DFT results

formula	space group	case	method	remark	result	measured
GaAuTi	F-43m	-	DFT-PBEsol	-	lowest ω_opt(Γ) (< 0 if imaginary) 181.9 cm⁻¹; birefringence (ne − no) 0.000	-
Mo2Sr3O7	Immm	-	r2SCAN+U	-	D_calc 5.72 g cm⁻³	-
Ni2DyB2C	I4/mmm	-	DFT-r2SCAN	-	Ni-site Vzz 2.65 ×10²¹ V/m²; EFG asymmetry parameter η at the Ni site 0.00; absolute value of the nuclear quadrupole coupling constant of nickel 10.4 MHz; highest Ni NQR frequency 5.20 MHz; B-site Vzz -1.24 ×10²¹ V/m²; EFG asymmetry parameter η at the B site 0.00	-
ZnPt4Nb5	P4/mmm	-	DFT-r2SCAN	-	imaginary part of the interband dielectric function at 3 eV 18; imaginary part of the interband dielectric function at 5 eV 12	-
GaCuPd2Sc4	R-3m	-	DFT-r2SCAN	-	Sc 3d projected DOS at the Fermi level (states/eV per Sc atom) 0.68; Pd 4d projected DOS at the Fermi level (states/eV per Pd atom) 0.19; Cu 3d projected DOS at the Fermi level (states/eV per Cu atom) 0.079; Ga 4s projected DOS at the Fermi level (states/eV per Ga atom) 0.033; Ga 4p projected DOS at the Fermi level (states/eV per Ga atom) 0.29	-
ZnGeN2	P21/c	T/K = 600	DFT-r2SCAN	-	median free path of the heat carriers 160 nm; median group velocity vg of the heat carriers 3.5 km s⁻¹; median heat-carrier lifetime 36 ps	-
Ti3KON3	P4/nmm	-	DFT-r2SCAN	-	area-weighted mean surface energy from the Wulff construction 0.56 J/m²; fractional area of the dominant set of symmetry-equivalent faces on the Wulff polyhedron 61 %; flatness of the Wulff construction 3.69; elongation of the Wulff polyhedron 1; equilibrium crystal shape (ECS) sphericity Ψ 0.69; formation energy of a 5-nanometer particle -1.826 eV atom⁻¹	-
SnCaSr2Se4	P2/m	-	r2SCAN+rVV10	-	mean Bader basin volume V_Bader of Sr 19.3 Å^3; mean Bader basin volume V_Bader of Ca 14.3 Å^3; mean Bader basin volume V_Bader of Sn 24.0 Å^3; mean Bader basin volume V_Bader of Se 37.9 Å^3	-
W2SnS3Se3	Cm	+1.6% biaxial strain in the (001) plane	r2SCAN+D3(BJ)	-	computed smallest valence-to-conduction band gap at the same k-point 0.447 eV	-
Gd3Y5O12	P1	-	r2SCAN and HSE06	signs depend on the cell's orientation	piezoelectric stress coefficient e31 0.01 C m⁻²; piezoelectric stress coefficient e32 0.01 C m⁻²; piezoelectric stress coefficient e33 0.02 C m⁻²; piezoelectric stress coefficient e34 0.01 C m⁻²; piezoelectric stress coefficient e35 0.01 C m⁻²; piezoelectric stress coefficient e36 0.00 C m⁻²	-
Al4RhLa	Cmcm	-	DFT-r2SCAN	-	reflectivity at 450 nm 52 %; reflectivity at 550 nm 58 %; reflectivity at 633 nm 59 %; reflectivity at 650 nm 59 %	-
MoK2OCl5	Pnma	-	r2SCAN+U+rVV10	-	volume per atom 24.3 Å³/atom	volume 25.21 Å³/atom (diffraction)
GaAg	Pmmn	-	DFT-r2SCAN	-	volume-normalized absorption cross section of a small nanosphere in water (400–700 nm) 8.5 μm²/μm³; volume-normalized absorption cross section of a small nanosphere in water (700–1350 nm) 2.3 μm²/μm³	-
Co7Ag2Ru3	P3m1	-	DFT-r2SCAN	-	electronic DOS in a window of about ±0.4 eV centered on the Fermi energy 0.859 states/eV per atom; spin polarization near the Fermi level -34.59 %; largest local magnetic moment (spin contribution) 1.920 μ_B	-
Zn2OS	I-42d	-	TASK	-	computed band gap Eg 2.63 eV	ZnO0.5S0.5 (alloy): band gap 2.6 eV (film)
Ni2NbMg	Fm-3m	-	DFT-r2SCAN	-	perceptual lightness L* 78; a* value 2; yellowness (b*) 0.00; C* (CIELAB color) 2	-
In2Hf2C	R-3m	-	DFT-r2SCAN	-	DOS(EF) (with SOC) 0.33 per eV per atom	-
CdBr2	P63mc	-	r2SCAN+rVV10	-	E_exfol 12.4 meV/Å^2; E_exfoliation 57 meV atom⁻¹; ionization potential (IP) of the isolated layer 7.59 eV; electron affinity (EA) of a single layer 3.61 eV; layer height h from lowest to highest nucleus 3.14 Å	-
GeP	R-3m	T/K = 600	r2SCAN+rVV10	-	50% quantile of the κL-weighted phonon frequency distribution for a 100 nm grain size 99 cm⁻¹; 90% quantile of the κL-weighted phonon frequency distribution for a 100 nm grain size 156 cm⁻¹	-
AlNb4	Fmmm	-	DFT-r2SCAN	metallic, and in good metals electrons carry most of the heat	bulk modulus divided by modulus of rigidity 2.84; compressional wave velocity 5.68 km s⁻¹; shear wave velocity 2.78 km s⁻¹; mean sound velocity vm 3.12 km s⁻¹; Debye characteristic temperature 357 K; minimum lattice thermal conductivity 0.93 W m-1 K-1	-
SnIn3Na3O8	R-3m	-	DFT-r2SCAN	-	volume per atom 13.2 Å³/atom	-
Pd2CaAs2	I4/mmm	-	DFT-r2SCAN	-	Ca-site Vzz -0.55 ×10²¹ V/m²; EFG asymmetry parameter η at the Ca site 0.00; absolute value of the nuclear quadrupole coupling constant of calcium 0.544 MHz; highest Ca NQR frequency 0.116 MHz; As-site Vzz 12.0 ×10²¹ V/m²; EFG asymmetry parameter η at the As site 0.00	-
TiO	P-6m2	-	GFN1-xTB (tight binding)	-	lowest ω_opt(Γ) (< 0 if imaginary) 152.0 cm⁻¹	-
FeH2C8O8F12	P-1	-	DFT-HSE06	-	computed minimum direct energy gap 3.93 eV	-
C11H9F2N3O	P-1	-	r2SCAN+rVV10	-	conduction-band effective mass 47.00 m0	-
Gd3CdAlS7	P63	-	DFT-r2SCAN	-	average frequency weighted by the Gd partial VDOS 95 cm⁻¹; average frequency weighted by the Cd partial VDOS 107 cm⁻¹; average frequency weighted by the Al partial VDOS 331 cm⁻¹; average frequency weighted by the S partial VDOS 234 cm⁻¹	-
Li4NpO5	I4/m	-	r2SCAN shifted to the HSE06 gap	-	n⊥c (λ = 589 nm) 2.04; refractive index at 589 nm for light polarized along c 1.94	-
FeBaF4	Cmc21	-	r2SCAN+U	-	me* along a 0.97 m0; me* along c 1.0 m0; electron m* (∥ b) 1.1 m0	-
C15H10ClNO2	P-1	-	r2SCAN+rVV10	-	N-site Vzz -7.63 ×10²¹ V/m²; EFG asymmetry parameter η at the N site 0.15; absolute value of the nuclear quadrupole coupling constant of nitrogen 3.77 MHz; highest N NQR frequency 2.97 MHz; Cl-site Vzz 34.1 ×10²¹ V/m²; EFG asymmetry parameter η at the Cl site 0.19	-
TaCoRh6	P4/mmm	-	DFT-PBEsol	-	formation enthalpy -0.25 eV atom⁻¹	-
Cu3AsSe4	I-42m	antimony incorporated on the copper sublattice (site 2 of 2), substituted fraction x = 1/12	optPBE-vdW	-	ΔE_sub 0.82 eV	-
Sc4Sb2PSe	P4/mmm	-	DFT-r2SCAN	-	D_calc 4.898 g cm⁻³; avg. NN distance rNN 2.826 Å; a 5.652 Å; unit cell dimension c 5.659 Å; Sb-site bond length averaged over the 6 nearest neighbours 2.827 Å	-